Computed values

ULi2K2S4 (C2/m) was studied in r²SCAN, where its energy separation between the spin-up and spin-down valence band maxima equals 1.73 eV and its width of the fully spin-polarized energy window above the CBM equals 0.83 eV.

GdLiSi2N4 (Pc) was studied in an estimate of Ce³⁺'s light (r²SCAN+U ΔSCF and a learned potential's force constants, scaled to measurement), where its estimated Eem (Ce³⁺, 5d→4f) equals 2.53 eV.

Within r²SCAN+rVV10, a (101) slab of VTiP (Pnma) is found to have a WF of 3.93 eV.

Within r²SCAN+rVV10, Ni2Cu7Te12 (P-31m) is found to have a mass density of 7.71 g/cm3, an energy relative to the most stable decomposition products of 79 meV/atom, an atomization energy per atom of 3.31 eV/atom and a DOS at EF of 0.55 per eV per atom.

Heusler AlMnPd2 (Fm-3m) was studied in r²SCAN + SOC, where its magnetization due to electron spin equals 0.87 T.

Within MS-B86bl, V3HfP2 (I4mm) (+1.5% biaxial strain parallel to (110), zero out-of-plane strain) is found to have a mean density of states in a window of roughly ±0.2 eV centred on EF of 0.737 states/eV per atom, a ΔE vs. the undeformed cell of 8.812 meV/atom and a mean in-plane stress (negative in compression) of 6.783 GPa.

Within r²SCAN+rVV10, UBa2Se2S2 (I4/mmm) is found to have an EFG Vzz (Ba) of -4.77 ×10²¹ V/m², a Ba-site field-gradient asymmetry parameter of 0.00, a magnitude of CQ(Ba) of 27.2 MHz, a highest ν_NQR(Ba) of 13.6 MHz, an EFG Vzz (Se) of -6.72 ×10²¹ V/m² and a Se-site field-gradient asymmetry parameter of 0.00.

VCd8Li3S12 (P-4) (start: r²SCAN) was studied in derived from DFT (r²SCAN), where its r²SCAN bandgap before the G₀W₀ correction equals 0.72 eV.

Within r²SCAN, Ru2NbZr3 (P4/mmm) is found to have an ε″ (interband, 0.5 eV) of 69, an ε″ (interband, 0.75 eV) of 42, an ε″ (interband, 1 eV) of 38, an ε″ (interband, 1.25 eV) of 37, an ε″ (interband, 1.5 eV) of 27 and an ε″ (interband, 2 eV) of 25.

IrSbSe (Pca21) was studied in r²SCAN + SOC (remark: The undoped crystal's own electrons and holes change the coefficient by 10 μV/K or more up to 10¹⁸ per cm³ at 900 K, and the second set's often at heavier doping and lower temperature too. Those values hang on the gap, and on giving electrons and holes the same relaxation time. r2SCAN usually makes a gap too narrow. HSE06 gives these bands a gap of 1.55 eV), where its electrical conductivity per relaxation time σ/τ of the undoped material at 600 K equals 0.00017 ×10¹⁸ per Ω m s and its electrical conductivity per relaxation time σ/τ of the undoped material at 900 K equals 0.011 ×10¹⁸ per Ω m s.

Within r²SCAN+U, GdCu3O6H6Cl3 (P-3m1) is found to have a net spin moment of 0.00 μ_B/atom.

Within r²SCAN+U, CrGaTeO6 (P42nm) is found to have a ΔHf of -1.84 eV/atom.

Rb2CeSc2S6 (C2/m) (at 300 K) was studied in r²SCAN+rVV10, where its κL along a equals 2.5 W/(m K), its lattice thermal conductivity along [010] equals 2.3 W/(m K) and its lattice part of the thermal conductivity along c equals 1.6 W/(m K).

C7H5N5 (P21/m) was studied in r²SCAN+rVV10, where its average volume per atom equals 10.0 A^3/atom. When it is measured, the volume is 10.90 Å³/atom (296 K, diffraction).

Within r²SCAN, CuLa2N (Cmcm) is found to have an ε″ (interband, 0.5 eV) of 55, an ε″ (interband, 0.75 eV) of 45, an ε″ (interband, 1 eV) of 21, an ε″ (interband, 1.25 eV) of 14, an ε″ (interband, 1.5 eV) of 14 and an ε″ (interband, 2 eV) of 8.5.

Within PET-OMat-S (machine-learned potential), RhPtW (P4/nmm) is found to have a wavenumber of the lowest-lying optical phonon at the Brillouin zone centre (negative if imaginary) of 45.17 cm⁻¹.

AlCo4Hf (F-43m) was studied in r²SCAN, where its DOS at EF equals 1.07 per eV per atom.

Al3BS6 (P63) was studied in r²SCAN, where its calculated bandgap equals 3.30 eV.

Within r²SCAN, a hole trapped by its own lattice distortion in Mg2Te2O7 (Cm) is found to have a polaron binding energy of 0.82 eV, a height of the level above the top of the valence band of 2.34 eV and an energy cost of the lattice distortion of 1.52 eV.

Within r²SCAN, GaO (Imm2) is found to have a mean phonon frequency ⟨ω⟩ for Ga atoms of 224 cm⁻¹ and a mean phonon frequency ⟨ω⟩ for O atoms of 458 cm⁻¹.

Within r²SCAN, Co8LaCa3P8 (P4/mmm) is found to have a DOS at EF of 0.50 per eV per atom.

Within r²SCAN, D022 TaAl3 (I4/mmm) is found to have a Tc (μ* = 0.10) of 0.00 K and a Tc (μ* = 0.16) of 0.00 K.

The 237Np Mössbauer spectrum of K3NpO4(O2) (P21/c) was studied in r²SCAN, where its δIS (Np, rel. to NpAl2) equals -76 mm/s, its e²qQ for Np equals 129.02 mm/s, its EFG Vzz (Np) equals 65.9 ×10²¹ V/m² and its Np-site field-gradient asymmetry parameter equals 0.86.

Cu2SrBaO4 (Amm2) was studied in r²SCAN, where its mean phonon frequency ⟨ω⟩ for Ba atoms equals 118 cm⁻¹, its mean phonon frequency ⟨ω⟩ for Sr atoms equals 125 cm⁻¹, its mean phonon frequency ⟨ω⟩ for Cu atoms equals 220 cm⁻¹ and its mean phonon frequency ⟨ω⟩ for O atoms equals 355 cm⁻¹.